Formula	Space group	System	Functional	Cell volume per atom [Å³ per atom]	experiment
SScY	P4/nmm, #129	-	r²SCAN	23.0	-
Ca<sub>2</sub>N	R-3m, #166	-	LDA	22.2	volume 24.02 Å³/atom (298 K, diffraction)
Li<sub>3</sub>Pb	Fm-3m, #225	-	r²SCAN	18.5	volume 18.69 Å³/atom (diffraction)
Li<sub>2</sub>Ni<sub>3</sub>O<sub>5</sub>	C2/m, #12	-	r2SCAN+U	8.4	-
zinc-blende InP	-	under 6 GPa pressure	PET-MAD-S 1.6 (machine-learned potential)	23.8	InP (F-43m) at ambient pressure: volume 25.03 Å³/atom (diffraction)
BaLu2F8	C2/m	-	r²SCAN	13.5	-
K2Cr3As3	Pm	-	r²SCAN	24.1	-
gray tin (Sn)	-	under biaxial strain of -0.8% in the (110) plane	r²SCAN	35.0	unstrained Sn (Fd-3m): volume 34.19 Å³/atom (diffraction)
GeO<sub>6</sub>V<sub>2</sub>	Pnnm, #58	-	r²SCAN	9.6	-
B<sub>5</sub>CSc<sub>2</sub>Ti	Amm2, #38	-	r2SCAN+rVV10	9.1	-
RbAgC2	P42/mmc	-	r²SCAN	26.9	-
ordered Ta<sub>0.5</sub>Nb<sub>0.5</sub>SeCl	P3m1, #156	-	r2SCAN+D4	21.1	-
Mg<sub>2</sub>RuY<sub>2</sub>	I4/mmm, #139	-	r2SCAN+rVV10	23.6	-
zinc-blende AlP	F-43m, #216	-	AM05	20.7	-
AsCsSr	P4/nmm, #129	-	HSE06	41.7	-
CoMnSe4	P2/m	-	r²SCAN	19.9	-
GaAlP2	P3m1	-	PBEsol	20.3	-
AsPd<sub>2</sub>	C2/c, #15	-	PBEsol	15.6	AsPd2 (Cmc21): volume 14.98 Å³/atom (diffraction)
CsNa2BO3	Pmmn	-	r2SCAN+rVV10	14.1	volume 14.52 Å³/atom (diffraction)
wurtzite BP	P63mc	-2.4% biaxial strain in the (11-20) plane	GFN1-xTB (tight binding)	11.5	unstrained BP (F-43m): volume 11.68 Å³/atom (diffraction)
AuF<sub>4</sub>K	I4/mcm, #140	-	r2SCAN+rVV10	16.5	volume 17.01 Å³/atom (diffraction)
TiMoN	P3m1	-	PET-OMat-S (machine-learned potential)	12.3	-
C<sub>3</sub>Ti<sub>2</sub>Zr	P-3m1, #164	-	PBEsol	10.9	-
Li	Im-3m, #229	-	PBEsol	20.3	volume 21.05 Å³/atom (20 K, diffraction)